First-principles data

tetragonal MgNi7As2 (I4/mmm); r²SCAN; K0: 161 GPa
B1 chromium mononitride; vdW-DF-cx; K0: 269 GPa; vs measured: bulk modulus 257 GPa (powder, 300 K, synchrotron X-ray diffraction in a large-volume press)
monoclinic Mg2ZnSn3O6 (Cm); MACE-MPA-0 (machine-learned potential); K0: 76 GPa
half-Heusler titanium cobalt antimonide; r²SCAN; K0: 154 GPa
triclinic barium hexatitanate (P-1); r²SCAN; K0: 137 GPa
cubic Be3Mn4Si3O12S (P-43n); r2SCANh; K0: 125 GPa; vs measured: bulk modulus 111 GPa (helvite, single crystal, single-crystal compression)
Ti6CuGa2 (P-62m); HSE06; K0: 137 GPa
BeB10CAs2 (Cm); r2SCAN+rVV10; K0: 184 GPa
tetragonal YCu4Si3 (P4/mmm); r²SCAN; K0: 127 GPa
triclinic AgC3O2N4H3 (P-1); r2SCAN+rVV10; K0: 25 GPa
SrCaHg2Sn2 (P3m1); PBEsol; K0: 47 GPa
cubic perovskite SrTaO3; r²SCAN; K0: 201 GPa